Within r²SCAN, LiGdCu₂As₂ (P3̄m1, #164) is found to have a magnetic moment of 1.17 μB per atom.
Within r²SCAN, Na₂BaCuV₂O₈ (C2/c, #15) is found to have a magnetic moment of 0.00 μB per atom.
Within HSE06, HoMn2Si2 (I4/mmm) is found to have a magnetic moment of 1.78 μB per atom. Experiment gives it a saturation moment per atom of 1.33 μB (ThCr2Si2 type, powder, 4.2 K, at 20 kOe, Faraday method).
Within HSE06, MgZnPbMnO6 (R3) is found to have a magnetic moment of 0.30 μB per atom.
Ta2SbO6F (Imma) was studied in r2SCAN+rVV10, where its magnetic moment equals 0.00 μB per atom.
V₂Rh (C2/m, #12) was studied in r²SCAN, where its magnetic moment equals 0.00 μB per atom.
Within r²SCAN, MgTaNiIr (F-43m) is found to have a magnetic moment of 0.00 μB per atom.
BaCu2CrS4 (I222) was studied in r²SCAN, where its magnetic moment equals 0.00 μB per atom.
Within r2SCAN+rVV10, C15H11I2MnN3 (C2/c) is found to have a magnetic moment of 0.00 μB per atom.
Within r²SCAN, FeNi₂B (Pnma, #62) ((001)-plane biaxial strain: +1.5%, cell clamped out of plane) is found to have a magnetic moment of 0.80 μB per atom.
Within r²SCAN, NaBi7Cu7RuO8Se8 (Pm) is found to have a magnetic moment of 0.00 μB per atom.
BaFeF₆ (R3̄m, #166) was studied in r2SCAN+U, where its magnetic moment equals 0.50 μB per atom.
Within HSE06, Tl₂MnSnTe₄ (I4̄2m, #121) (-2% biaxial strain parallel to (001)) is found to have a magnetic moment of 0.00 μB per atom.
Within r2SCAN+rVV10, Pa₃Sb₄ (I4̄3d, #220) is found to have a magnetic moment of 0.43 μB per atom.
Within GGA-PBEsol, Cr3S4-type tricobalt tetraselenide (remark: the magnetic order is undecided) is found to have a magnetic moment of 0.05 μB per atom.
YMnNiP2 (I-4m2) was studied in r²SCAN, where its magnetic moment equals 0.00 μB per atom.
Within LDA, VPd6In (P4/mmm) is found to have a magnetic moment of 0.04 μB per atom.
Within r²SCAN, TiFeNi₆ (P4/mmm, #123) is found to have a magnetic moment of 0.66 μB per atom.
Within r²SCAN, BaN₂ (barium pernitride) (C2/c, #15) is found to have a magnetic moment of 0.00 μB per atom.
KLi₆WO₆ (R3̄m, #166) was studied in r2SCAN+U, where its magnetic moment equals 0.07 μB per atom.
CoLi₇ (I4/mmm, #139) was studied in PBEsol+SOC, where its magnetic moment equals 0.16 μB per atom.
Within HSE06, Be₂SiS₄ (I4̄2m, #121) is found to have a magnetic moment of 0.00 μB per atom.
Within r2SCAN+U, Zr₂WO₆ (P4₂/nmc, #137) (remark: the magnetic order is undecided) is found to have a magnetic moment of 0.22 μB per atom.
Cu₁₀MgO₂(PO₄)₆ (P1̄, #2) was studied in r²SCAN, where its magnetic moment equals 0.00 μB per atom.
α-calcium chromite was studied in r2SCAN+U, where its magnetic moment equals 0.00 μB per atom.
Ba3Cr2MoO9 (P63/mmc) was studied in r2SCAN+U, where its magnetic moment equals 0.00 μB per atom.
YbP (ytterbium phosphide) (Fm3̄m, #225) was studied in LDA, where its magnetic moment equals 0.00 μB per atom.
Within GGA-PBEsol, inverse Heusler Fe₂NiAl is found to have a magnetic moment of 1.16 μB per atom. As measured, it has a saturation moment per atom of 1.115 μB (inverse Heusler, Hg2CuTi type, SQUID magnetometry).
Within r2SCAN+rVV10, Cs3AgMg2Br9 (P-3m1) is found to have a magnetic moment of 0.07 μB per atom.
K₂FeSe₂ (Ibam, #72) was studied in LDA, where its magnetic moment equals 0.80 μB per atom.
Within r2SCAN+U, Cu₂CoSiO₅ (C2/m, #12) is found to have a magnetic moment of 0.00 μB per atom.
Within r²SCAN, V₄Ni₂P₃ (Amm2, #38) is found to have a magnetic moment of 0.00 μB per atom.